crystal  space group  theory  result  experiment
Ca2PtAlO6  P2_1/c, #14  DFT (r2SCAN)  C_v(50 K) 18 J/(mol K); C_v(100 K) 68 J/(mol K); C_v(200 K) 149 J/(mol K); C_v(298 K) 191 J/(mol K); C_v(600 K) 232 J/(mol K); C_v(1000 K) 243 J/(mol K)  -
Y3Ni4Ge4  Immm, #71  DFT (r2SCAN)  energy above the convex hull 26 meV atom⁻¹; crystal binding energy relative to isolated atoms 4.98 eV atom⁻¹; N(E_F) 0.53 per eV per atom; bare linear specific-heat coefficient γ_b 13.9 mJ/(mol K²); D_calc 7.18 g cm⁻³  -
Nb2CoRh  C2/m  PBEsol+DMFT  Sommerfeld coefficient γ 13.340 mJ/(mol K²)  -
La3Pt7Si4  C2/m  DFT (r2SCAN)  energy above the convex hull 126 meV atom⁻¹; crystal binding energy relative to isolated atoms 6.09 eV atom⁻¹; N(E_F) 0.32 per eV per atom; bare linear specific-heat coefficient γ_b 10.6 mJ/(mol K²); D_calc 12.15 g cm⁻³; formation enthalpy with spin-orbit coupling -1.045 eV atom⁻¹  -
SiO2  P6_1, #169  r2SCAN, harmonic, at constant volume  harmonic heat capacity at 298 K by r2SCAN 44.4 J/(mol K)  SiO2 (P3221): heat capacity 44.22 J/(mol K) (at 296 K)
BaSr2SnO  P4/mmm, #123  DFT (PBEsol)  direction-averaged CLTE at 300 K 15.54 10⁻⁶/K; Grüneisen parameter at 300 K 1.526; isobaric heat capacity C_p at T = 300 K 122.25 J/(mol K); S at 298.15 K 210.05 J/(mol K)  -
Sc2FeIrGa4  Amm2  DFT (r2SCAN)  energy above the convex hull 104 meV atom⁻¹; crystal binding energy relative to isolated atoms 4.49 eV atom⁻¹; N(E_F) 0.51 per eV per atom; bare linear specific-heat coefficient γ_b 9.68 mJ/(mol K²); D_calc 7.82 g cm⁻³; formation enthalpy with spin-orbit coupling -0.582 eV atom⁻¹  -
Fe3B  I-42m  PBEsol+DMFT  Sommerfeld coefficient γ 43.08 mJ/(mol K²)  -
PrPt2  Fd-3m, #227  a learned potential, harmonic, on a structure that the potential relaxed and DFT didn't  upper-to-lower edge frequency ratio of the lowest phonon band gap (machine-learning potential, 1 if no gap) 1; vibrational zero-point energy calculated with a machine learning force field 20.7 meV atom⁻¹; vibrational entropy at 298 K from a machine-learning potential 128.7 J/(mol K)  -
MgCuIn  Pnma, #62  DFT (r2SCAN)  energy above the convex hull 24 meV atom⁻¹; crystal binding energy relative to isolated atoms 2.77 eV atom⁻¹; N(E_F) 0.31 per eV per atom; bare linear specific-heat coefficient γ_b 2.19 mJ/(mol K²); D_calc 5.72 g cm⁻³  -
Y6Ru5Rh  Immm, #71  DFT (r2SCAN)  energy above the convex hull 18 meV atom⁻¹; crystal binding energy relative to isolated atoms 5.54 eV atom⁻¹; N(E_F) 0.52 per eV per atom; bare linear specific-heat coefficient γ_b 14.5 mJ/(mol K²); D_calc 8.08 g cm⁻³  -
Mg2AuNi  P4/mmm, #123  PBEsol+DMFT  Sommerfeld coefficient γ 5.004 mJ/(mol K²)  -
Ti2SiAs3  P-4m2, #115  DFT (r2SCAN)  energy above the convex hull 77 meV atom⁻¹; crystal binding energy relative to isolated atoms 4.45 eV atom⁻¹; N(E_F) 0.29 per eV per atom; bare linear specific-heat coefficient γ_b 4.14 mJ/(mol K²); D_calc 5.98 g cm⁻³  -
Ta2Co2GaSb  I-42d  DFT (r2SCAN)  C_v(50 K) 30.0 J/(mol K); C_v(100 K) 82.8 J/(mol K); C_v(200 K) 126.0 J/(mol K); C_v(298 K) 138.0 J/(mol K); C_v(600 K) 146.4 J/(mol K); C_v(1000 K) 148.8 J/(mol K)  -
YCu6O8Br  Fm-3m, #225  DFT (r2SCAN)  energy above the convex hull 0.0 meV atom⁻¹; crystal binding energy relative to isolated atoms 4.48 eV atom⁻¹; N(E_F) 0.11 per eV per atom; bare linear specific-heat coefficient γ_b 4.3 mJ/(mol K²); D_calc 5.79 g cm⁻³  -
Fr2PdCl5  P4/mmm, #123  r2SCAN+rVV10  C_v(50 K) 88.0 J/(mol K); C_v(100 K) 142.4 J/(mol K); C_v(200 K) 180.0 J/(mol K); C_v(298 K) 189.6 J/(mol K); C_v(600 K) 196.8 J/(mol K); C_v(1000 K) 198.4 J/(mol K)  -